Simulation summary

According to HISS, the Ni-Ir compound Ni₂Ir (P6̄m2) (remark: doubtful: the cell isn't fully relaxed) has a lowest optical phonon frequency at Γ (imaginary shown as negative) of -278.5 cm-1. At the r2SCAN+rVV10 level, K2CaZn2Se4 (C2/m) shows a CBM effective mass of 0.26 m₀. At the r2SCAN+rVV10 level, CsErCdTe₃ (cesium erbium cadmium telluride) (Cmcm) shows a C11 of 52.9 GPa, a C12 of 13.5 GPa, a C13 of 10.7 GPa, a C22 of 27.8 GPa, a C23 of 9.7 GPa and a C33 of 66.7 GPa. At the DFT-r2SCAN level, Ir₄Sn₃Ge (iridium tin germanide) (Pm) shows a ratio of absorption cross-section to particle volume for a small sphere suspended in water at wavelengths of 400 to 700 nm of 17 μm²/μm³ and a ratio of absorption cross-section to particle volume for a small sphere suspended in water at wavelengths of 700 to 1350 nm of 6.0 μm²/μm³. At the DFT-r2SCAN level, SrCa₂RhO₆ (strontium calcium rhodium oxide) (P2₁/c) shows a shortest Rh–O distance of 1.90 Å, a shortest Ca–O distance of 2.31 Å and a shortest Sr–O distance of 2.36 Å. According to HSE12s, the SrGeTeO₆ (112̄0) surface (P312) (7.6 Å slab) has a calculated energy gap of 3.77 eV. According to GW (G₀W₀@r2SCAN), elpasolite K₂LiAlF₆ has a calculated energy gap of 13.03 eV. According to DFT-r2SCAN, YZrF₇ (yttrium zirconium fluoride) (P2₁) has a Pugh's ductility index (B/G) of 1.64, a vl of 5.01 km/s, a transverse sound velocity of 2.91 km/s, a mean sound speed of 3.23 km/s, a Debye temperature TD of 385 K and a minimum lattice thermal conductivity of 0.97 W/(m K). According to DFT-r2SCAN, HfW₂N (hafnium tungsten nitride) (Cmmm) has a crystal density of 15.94 g cm⁻³, a mean NN distance of 2.150 Å, an a of 4.600 Å, a b of 8.209 Å, a unit cell dimension c of 3.092 Å and an average nearest-neighbor distance at the 2-coordinate W site of 2.099 Å. Experiment gives CoAl2O4 (Fd-3m) a C11 of 290.5 GPa (single crystal, ultrasonic), a C12 of 170.3 GPa (single crystal, ultrasonic) and a C44 of 138.6 GPa (single crystal, ultrasonic). According to r2SCAN+U, cobalt blue (CoAl₂O₄) has a C11 of 294 GPa, a C12 of 170 GPa and a C44 of 138 GPa. At the PET-OMAD-S+D3(BJ) (machine-learned potential) level, fluorite-type SrCl₂ shows a total-energy difference E − E_P63/mmc of -117.6 meV per atom. According to r2SCAN+rVV10 with HSE06 band edges, an arsenic interstitial in Ba₃Al₃As₅ (barium aluminum arsenide) (R3̄c) (at the allowed chemical potentials that minimize its formation energy) has a formation energy ΔEf with the Fermi level at the center of the bandgap of 0.88 eV.